UMnAsN (space group P4/nmm)
functional: r2SCAN+rVV10
computed VBM–CBM gap: 0.0 eV

Li₂TiN₂ (space group #164)
functional: DFT-HSE06
computed VBM–CBM gap: 1.9 eV

AgBiI₄ (space group #10)
functional: DD-RSH-CAM with spin-orbit coupling
computed VBM–CBM gap: 1.8 eV
expt.: AgBiI4 (rudorffite, hexagonal setting, R-3m): band gap 1.72 eV (powder, UV-vis diffuse reflectance)

TiAl₃ (space group #123), lattice parameters set to CoAl₃ values
functional: DFT-PBEsol
computed VBM–CBM gap: 0.0 eV
expt.: unstrained TiAl3 (phase not stated): band gap 0 eV (metallic, no gap)